Calculated properties

ClInO3Te (P2_1/c), at 600 K by r²SCAN+rVV10 => cubic anharmonic force as a percentage of the harmonic force at classical thermal displacements 22, four-phonon scattering as a percentage of all scattering of heat-carrying phonons 10, percentage contribution of tunneling to thermal conductivity 16
BiGa2S4 (P4/nnc), migration of the S vacancy, ion charge: -2, path: the easiest by r²SCAN on a learned potential's paths => migration barrier 0.97 eV
CdMg3Se6Zn2 (P1) by DFT (PBEsol) => ΔE_f -0.92 eV/atom
triiron silicide (Fm-3m) by DFT (r2SCAN) => highest magnetic moment on any atom 2.65 μ_B, saturation magnetization 1.72 T, magnitude of the spin polarization at the Fermi level 40 %, FM stabilisation energy against the most favourable competing order 80 meV per magnetic atom [measured: ordered moment 2.2 μB (for Fe), saturation magnetisation 1.24 T]
α-pentatantalum trisilicide by PBEsol + spin-orbit coupling => T_c (μ* = 0.10) 0.23 K, T_c (μ* = 0.16) 0.00 K
YCuSb2 (P4/nmm) by DFT (r2SCAN) => CIELAB lightness L* 75, color coordinate a* 2, CIELAB b* (+ yellow, − blue) 0.00, metric chroma C*_ab 2
CuGeLa3Se7 (P6_3) by PBE+D3 => average volume per atom 25.0 Å^3/atom [measured: volume 25.46 Å³/atom (diffraction)]
GaOSc (R-3m) by DFT (r2SCAN) => magnetization M 0.00 μB/atom
CoPd5ScTi (P4/mmm) by DFT (r2SCAN) => ΔE_f -0.67 eV/atom
Cd3Mg2Te6Zn (P-4m2), neutral Mg vacancy (V_{Mg}), 24-atom cell by r²SCAN+D4 (remark: doubtful: the moment doesn't fit the electron count, so bands are partly filled on this k-mesh) => total spin magnetic moment of the cell 1.856 μ_B, highest spin moment of any atom 0.258 μ_B
Al4B2CoO10 (P2_1/c), at 300 K by r²SCAN+U => lattice component of thermal conductivity (κ_l) 12 W/(m·K), isotopically pure lattice thermal conductivity 12 W/(m·K), lattice thermal conductivity including grain-boundary scattering (100 nm grains) 7.7 W/(m·K), lattice thermal diffusivity 4.1 mm²/s, constant-volume volumetric heat capacity ρc_v 2.98 MJ/(m³ K), anharmonic linewidth/frequency (heat-capacity-weighted, %) 0.99
VGeAs (P4/nmm) by DFT (r2SCAN) => ħω_p (intraband, unscreened) 1.86 eV, minimum unscreened ħω_p over polarizations 1.80 eV, lowest-energy plasmon 20.10 eV, solar-weighted absorptance of an optically thick sample 49 %, visible light transmittance of a 10 nm film 16 %, spectral width of the hyperbolic regime 0.00 eV
C30H40S2 (P-1) by hybrid DFT (HSE06) => calculated E_g^dir 3.65 eV, calculated fundamental gap including spin–orbit effects 3.47 eV
V2Pd8Cu (Immm) by DFT (r2SCAN) => 3d-projected local density of states at the Fermi level per eV per vanadium atom 1.39, 4d-projected local density of states at the Fermi level per eV per palladium atom 0.25, 3d-projected local density of states at the Fermi level per eV per copper atom 0.14
AgLa6Se5 (C2/m) by r²SCAN+rVV10 => spectral width of the hyperbolic regime 0.00 eV, average interband dielectric loss factor ε″ over the 800–2500 nm band 32
RbRh5S8 (C2/m) by DFT (r2SCAN) => electron effective mass m* 2.10 m_e
BiCaO3 (R3) by DFT (r2SCAN) => ΔE_f -2.00 eV/atom
Ti2NiAl (P4/mmm) by DFT (r2SCAN) => CIELAB lightness L* 78, color coordinate a* -2, CIELAB b* (+ yellow, − blue) 1, metric chroma C*_ab 2
Hf0.3333O0.6667 glass, C on the Hf site (C_{Hf}) by hybrid DFT (HSE06) (remark: this method failed its lab check; a learned potential made the glass) => standard deviation of the (0/-1) charge transition level above the VBM across sites 0.34 eV, standard deviation of the (-1/-2) charge transition level above the VBM across sites 0.48 eV, standard deviation of the (0/-2) charge transition level above the VBM across sites 0.20 eV
CrNb2S6 (C2/m) by r²SCAN+rVV10 => M_tot (monolayer) 2.5 μB per formula unit, vertical distance between the top and bottom atoms of a layer 2.96 Å, monolayer strain on release from the crystal 0.0 %, basal spacing of the crystal 6.00 Å, shortest interlayer contact distance d_min 3.61 Å
YSc3Au2 (Pmc21) by DFT (r2SCAN) => R(450 nm) 46 %, R(550 nm) 44 %, R(633 nm) 53 %, R(650 nm) 53 %
Co3IrPtRh (R3) by DFT (r2SCAN) => mass density 14.27 g/cm^3, cohesive energy (E_coh) 5.43 eV/atom, N(E_F) 0.759 per eV per atom
sillimanite (Al2O5Si) (Pnma), O self-interstitial (O_{i}), in the growth that favours it most by r²SCAN with HSE06 band edges => formation energy (E_F = E_g/2) 2.87 eV
K2Mg2SbP (P4mm), 1 + 1 superlattice by RS-DDH => calculated energy gap 1.93 eV
calcium thiocyanate (C2/c), O on the N site (O_{N}) by r²SCAN with HSE06 band edges => ε(+/−) − E_v 2.21 eV, E_c − ε(+/−) 2.38 eV, ε(−/2−) − E_v 3.92 eV, E_c − ε(−/2−) 0.68 eV
Ti2VMoTe5 (P-1) by r²SCAN+rVV10 => ΔE_f -0.63 eV/atom
As2Sn2Te5 (P-3m1), +2% biaxial strain in the (0001) plane by rVV10 => average volume per atom 31.9 Å^3/atom
CdIBr (P3m1) by r²SCAN+rVV10 => convex hull distance ΔE_hull 16 meV atom⁻¹, cohesive energy (E_coh) 2.28 eV/atom, mass density 5.47 g/cm^3, formation enthalpy with spin-orbit coupling -0.854 eV/atom
Al2BaO6Ti (R32) by SCAN (remark: doubtful: it includes the strain energy of another functional's geometry) => ΔE_f -3.04 eV/atom
BeCd3Se2Te2 (Pmm2) by PET-OMat-S+D3(BJ) (machine-learned potential) => lowest zone-center optical phonon frequency (negative if imaginary) 23.83 cm-1
La2TeO6 (P212121) by DFT (r2SCAN) => maximum thickness-shear electromechanical coupling coefficient k² 0.6 %, highest e_31,f under substrate clamping 0.33 C/m², maximum energy harvesting figure of merit 0.9 GPa
Ge16OsRh31 (Pm) by DFT (r2SCAN) => average volume per atom 13.9 Å^3/atom